Compound, Symmetry, Case, Method, Remark, Result, measured
AgB4O6F, C2, -, r2SCAN, -, switching barrier upper bound 506 meV/atom; polar well depth upper bound 115 meV/atom; non-polar reference's energy above the crystal 115 meV/atom, -
Ba3Pa2As2O5, "I4/mmm, tetragonal", -, HSE06, -, calculated least direct gap 1.54 eV; calculated band gap with spin-orbit coupling 1.24 eV; calculated least direct gap with spin-orbit coupling 1.28 eV, -
Hf(BH4)4, "P-43m, cubic", -, r²SCAN+rVV10, -, mean Bader charge (Hf) 2.33 e; mean Bader charge (B) 1.75 e; mean Bader charge (H) -0.58 e, -
TiAg, "Pmma, orthorhombic", -, PBEsol+DMFT, -, largest lasting moment of a d shell in the paramagnet 0.660 μB; largest instantaneous moment of a d shell 1.794 μB; mass enhancement of the quasiparticles 1.635, -
OsAgO4, "I-4, tetragonal", -, MACE-MPA-0 (machine-learned potential), doubtful: it relaxed to a cell whose proportions differ from the given one's by over 8%, bulk modulus 12 GPa, -
DyGaO3, Pnma, at 600 K, r2SCAN, -, median free path (heat carriers) 23 nm; median speed (heat carriers) 2.9 km/s; median lifetime (heat carriers) 6.1 ps, -
La2Ir3Ge, R-3m, -, PET-OMat-S (machine-learned potential), without LO-TO splitting, highest zone-center phonon frequency 216 cm⁻¹, -
HfZrO4, "Pc, monoclinic", "La_{Zr}–W_{Hf} pair, alloy in an ordered configuration", r2SCAN, some electrons of La_Zr–W_Hf(-5) may be the host's own; La_Zr–W_Hf(-5) may not be converged; some electrons of W_Hf(-4) may be the host's own, binding energy (positive if they attract) (La_Zr(-1) + W_Hf(-4) → La_Zr–W_Hf(-5)) -0.18 eV, -
YLuFe2CGe2, "Cm, monoclinic", -, PBEsol+DMFT, -, largest lasting moment of a d shell in the paramagnet 0.202 μB; largest instantaneous moment of a d shell 1.738 μB; mass enhancement of the quasiparticles 1.232, -
Ca4Sb2S, "I-42d, tetragonal", -, r²SCAN+SOC, -, "undoped Seebeck coefficient (a, 900 K) 636 μV/K; undoped Seebeck coefficient (c, 900 K) 17 μV/K", -
Na3Cu(AsO4)(CO3), "P2_1/m, monoclinic", -, r²SCAN+U, -, field gradient Vzz (Cu) -18.8 ×10²¹ V/m²; field gradient's asymmetry (Cu) 0.45; quadrupole coupling size (Cu) 100 MHz; highest NQR line (Cu) 51.6 MHz; field gradient Vzz (C) 3.02 ×10²¹ V/m²; field gradient's asymmetry (C) 0.20, -
BiCuIrO6, Pc, -, r²SCAN+U, -, Neel temperature 71 K; mean field temperature 124 K; Curie Weiss temperature -81 K; magnon bandwidth 73 meV; fastest magnon speed 14 km/s; slowest magnon speed 5.5 km/s, -
Be2Zn, "Fd-3m, cubic", -, HSE06, -, lowest optical phonon at the zone centre (negative if imaginary) 167.1 cm⁻¹, -
rutile GeO2, P42/mnm, Ga on Ge's site next to interstitial H, HSE06, -, binding energy (positive if they attract) (Ga_Ge(-1) + H_i(+1) → Ga_Ge–H_i(0)) 0.60 eV, -
Sc6InGaN8, "C2, monoclinic", -, PET-OMAD-S (machine-learned potential), -, formation energy -1.54 eV per atom, -
Th2Tl, "I4/mcm, tetragonal", -, PBEsol+SOC, -, electron phonon coupling lambda 0.40; three lowest branches share of lambda 29 %; superconducting temperature 0.15 K; superconducting temperature anisotropic 0.16 K; superconducting temperature by McMillan's formula 0.17 K; superconducting temperature by Allen and Dynes formula 0.18 K, -
NiSi2(110)/AlN(11-20) stack, -, -, r²SCAN+rVV10, this method failed a lab check: work of separation, work of separation 1.80 J/m², -
MgNi4CoO8, "P-1, triclinic", -, r²SCAN+U, -, elastic constant (C45) 1.4 GPa; elastic constant (C46) 0.1 GPa; elastic constant (C56) -2.6 GPa, -
AuInO2, "R-3m, rhombohedral", "(11-20) slab, terminated by AuInO2 over AuInO2, from the bulk band edges", r2SCAN, -, surface electron affinity 4.42 eV, -
zircon-type HoVO4, -, at 300 kelvin, r2SCAN, -, cubic forces at classical thermal displacements percent of harmonic 14; four phonon percent of heat carrying phonons scattering 6; tunnelling percent of conductivity 4, -
Y4Ag2InGa, "R-3m, rhombohedral", -, r2SCAN, -, calculated band gap 0.00 eV, -
rock-salt CaO, -, -, r²SCAN+U+rVV10, -, bulk modulus 120 GPa, "bulk modulus 105.9 GPa (lime, adiabatic, ultrasonic)"
BiPS4, "Ibca, orthorhombic", point defect S_{i}, r²SCAN+rVV10 with HSE06 band edges, -, transition level above valence band (+2/0) 1.23 eV; transition level below conduction band (+2/0) 1.05 eV; transition level above valence band (0/-2) 2.11 eV; transition level below conduction band (0/-2) 0.18 eV, -
Rb4SnO3, "Pbca, orthorhombic", -, HSEsol, -, net magnetic moment 0.00 μB per atom, -
CaAl2O4, P63, -, an estimate of Ce³⁺'s light (r²SCAN+U ΔSCF and a learned potential's force constants), -, estimated Stokes shift of Ce³⁺ 0.17 eV; estimated width of each of Ce³⁺'s two emission bands at 300 K 170 meV, -
Y2Ti2O5Se2, I4/mmm, electrons, r²SCAN+SOC, "The undoped crystal's own electrons and holes change the coefficient by 10 μV/K or more up to 10¹⁹ per cm³ at 600 K and up to 10²⁰ at 900 K, and the second set's often at heavier doping and lower temperature too. Those values hang on the gap, and on giving electrons and holes the same relaxation time. r2SCAN usually makes a gap too narrow. HSE06 gives these bands a gap of 1.13 eV", highest power factor over relaxation time (300 K) 9.2 ×10¹⁰ W/(m K² s); highest power factor over relaxation time (600 K) 18 ×10¹⁰ W/(m K² s); highest power factor over relaxation time (900 K) 25 ×10¹⁰ W/(m K² s), -
Ba3Fe2BiO9, "P-3m1, trigonal", "neutral point defect Bi_{Fe}, 30-atom supercell", HSE06, -, density of states within about 0.4 eV of the Fermi level 0.054 states/eV per atom; spin polarisation near the Fermi level -3.48 %; net spin moment of the cell 13.24 μB; largest spin moment on one atom 4.103 μB, -
olivine-type LiInGeO4, -, -, r2SCAN, -, electron mass (along a) 0.32 m_e; electron mass (along b) 0.36 m_e; electron mass (along c) 0.37 m_e, -
Cs2Mo3O9(SeO3), "P6_3, hexagonal", at 600 kelvin, r2SCAN, -, median free path (heat carriers) 1.9 nm; median speed (heat carriers) 1.7 km/s; median lifetime (heat carriers) 1.7 ps, -
Y3Pd2PtSn3, "P-62m, hexagonal", -, r2SCAN, -, permittivity at 633 nm (ε1) 0.17; permittivity at 633 nm (ε2) 18, -
K3AlP2, "P-1, triclinic", "point defect Ni_{Al}, atomic position 2i: 0.35, 0.22, 0.57", r²SCAN+rVV10 with HSE06 band edges, further charges may be stable, zero phonon line (electron capture at charge 0) 0.91 eV; relaxation energy (electron capture at charge 0) 0.40 eV; mean phonon energy (electron capture at charge 0) 32 meV; lower bound on the Huang Rhys factor (electron capture at charge 0) 12.7; classical barrier to nonradiative capture (electron capture at charge 0) 0.16 eV; emission peak if radiative (electron capture at charge 0) 0.51 eV, -
Bi2I4O13, "P2_12_12_1, orthorhombic", -, r²SCANh, -, formation energy -0.56 eV per atom, -